* Pa2Pb2O7 (Cmmm): r²SCAN nearest neighbours (Pa–O) 2.22 Å, nearest neighbours (Pb–O) 2.36 Å
* Cd2BaP2 (P-3m1): r²SCAN+rVV10 bulk over shear modulus 1.65, longitudinal sound speed 4.37 km/s, transverse sound speed 2.53 km/s, mean sound speed 2.81 km/s, Debye temperature 284 K, minimum lattice thermal conductivity 0.61 W/(m K)
* SiP (silicon phosphide) (R-3m), pressurized to 1.5 GPa: HSE06+D3(BJ) calculated smallest direct gap 2.473 eV [measured: SiP (Cmc21) at ambient pressure: band gap 1.71 eV]
* InCd2AgSe4 (I-42m): HSE06 + SOC undoped Seebeck coefficient (a, 600 K) -726 μV/K, undoped Seebeck coefficient (a, 900 K) -479 μV/K, undoped Seebeck coefficient (c, 600 K) -704 μV/K, undoped Seebeck coefficient (c, 900 K) -469 μV/K